Ba2Eu2Sb2O (I4/mmm) by r2SCAN+rVV10 => Eu-projected spin moment magnitude from a calculation with spin-orbit coupling 6.63 μ_B, total spin magnetization with SOC 13.93 μB per formula unit
NiPSe3 (nickel phosphorus triselenide) (C2/m) by r2SCAN+rVV10 => elastic stiffness constant C11 132 GPa, elastic stiffness constant C12 33.9 GPa, elastic stiffness constant C13 7.1 GPa, elastic stiffness constant C22 132 GPa, elastic stiffness constant C23 7.8 GPa, elastic stiffness constant C33 35.1 GPa
YCu3S3 (P-31m), evaluated at temperature T = 300 K by DFT (r2SCAN) => frequency ω at which the normalized cumulative κ_L reaches 50% 42 1/cm, frequency ω at which the normalized cumulative κ_L reaches 90% 83 1/cm
Ba2Pt9Al16 (Immm) by DFT (r2SCAN) => calculated energy gap including spin-orbit interaction 0.00 eV
V2Cr4Ga3C3 (C2/c) by DFT (r2SCAN) => V-3d N(E_F) per eV per V atom 0.77, Cr-3d N(E_F) per eV per Cr atom 0.96, Ga-4s N(E_F) per eV per Ga atom 0.022, Ga-4p N(E_F) per eV per Ga atom 0.095, C-2p N(E_F) per eV per C atom 0.087
ZnInGaSeS3 (P1) by DFT (r2SCAN) => highest LO frequency of the IR-active modes 369 1/cm
K2CeAu2Se4 (C2/m) by r2SCAN+rVV10 shifted to the HSE06 gap => calculated onset energy in excess of the band gap E_g 0.14 eV, direct absorption onset at α = 10 μm⁻¹ 1.67 eV, α_direct at λ = 589 nm 16 per μm, ideal solar conversion efficiency of a 0.5 micron thick PV cell without phonon-assisted absorption 24.5 %
SrMg9Al3 (C2/m) by Meep, on r2SCAN => extinction ratio of the wire grid at 365 nm 22.9 dB, transmittance of the wire-grid polariser at a wavelength of 365 nm 78 %
alpha-strontium cyanamide (Pnma), point defect Sr_{i}, in the growth limit that most favours this defect by r2SCAN with HSE06 band edges (remark: further charges may be stable) => defect formation energy E^f for a mid-gap Fermi level 1.18 eV
Sr3Sn2MoO9 (C2/m) by r2SCAN+U => net magnetic moment μ 0.00 μ_B/atom
PbCN2 (lead cyanamide) (Pnma), free carriers (electrons) by HSE06 + SOC => maximum power factor divided by relaxation time at room temperature 6.9 ×10¹⁰ W/(m K² s), maximum power factor divided by relaxation time at 600 K 17 ×10¹⁰ W/(m K² s), maximum power factor divided by relaxation time at 900 K 27 ×10¹⁰ W/(m K² s)
Si (silicon), C_{Si}–Zn_{Si} complex by DFT (r2SCAN) => ε(-/0) − E_v 0.16 eV, ε(2-/-) − E_v 0.47 eV
orthorhombic LiB3O5(100) covered by orthorhombic Ni2Si(100) by r2SCAN+rVV10 (remark: this method failed a lab check: work of separation) => separation work 0.58 J/m2
Fe3Co4Si (I4/mmm) by MS-PBEl (remark: doubtful: it includes the strain energy of another functional's geometry) => total-energy difference E − E(ordered P4/mmm) 15.15 meV per atom
Ne (neon) (Fm-3m), at p = 4.5 GPa by HSE06+BSE => E_b^exc of the direct-exciton ground state 3.436 eV, energy of the first bright exciton 12.11 eV, refractive index at λ = 589 nm from the Bethe–Salpeter equation 1.206 [experiment: Ne (solid, Fm-3m) at ambient pressure: exciton binding energy = 4.1 eV (single crystal, n=1 Frenkel exciton)]
Co3Ni2Pd (C2/m) by DFT (r2SCAN) => Bader partial charge averaged over Co sites 0.20 e, Bader partial charge averaged over Ni sites -0.04 e, Bader partial charge averaged over Pd sites -0.51 e
a-Ge0.36Te0.39Se0.25 by DFT (r2SCAN) (remark: a learned potential made the glass) => ε_s 19.891
O3-NaVO2 by DFT (r2SCAN) (remark: the magnetic order is undecided) => net magnetic moment μ 0.00 μ_B/atom
Sr4BiNTe (I4mm), hole transport by HSE06 + SOC => maximum power factor divided by relaxation time at room temperature 3.8 ×10¹⁰ W/(m K² s), maximum power factor divided by relaxation time at 600 K 12 ×10¹⁰ W/(m K² s), maximum power factor divided by relaxation time at 900 K 22 ×10¹⁰ W/(m K² s)
Hf2Ni2AlSb (I-42d) by SevenNet-l3i5 (machine-learned potential) => cell volume per atom 18.4 Å³/atom
spinel cadmium indate (Fd-3m) by vdW-DF-cx => cell volume per atom 14.2 Å³/atom [experiment: volume = 13.75 Å³/atom (diffraction)]
Sc5Co2Zn (I4/mcm) by DFT (r2SCAN) => asymptotic Curie temperature 25 K
Sn2BO3Br (P321), same cell size and shape as Pb2BO3Br by MACE-MPA-0 (machine-learned potential) => elastic stiffness c44 6.86 GPa, Hill-averaged Poisson ratio 0.283, polycrystalline P-wave velocity 2.786 km s⁻¹, polycrystalline transverse sound velocity 1.533 km s⁻¹, Debye temperature Θ_D from the average sound velocity 184.1 K
B-tantalum pentoxide, at p = 3 GPa by optB86b-vdW => calculated E_g (direct) 3.465 eV [experiment: Ta2O5 (Amm2) at ambient pressure: band gap = 4.0 eV (powder, diffuse reflectance)]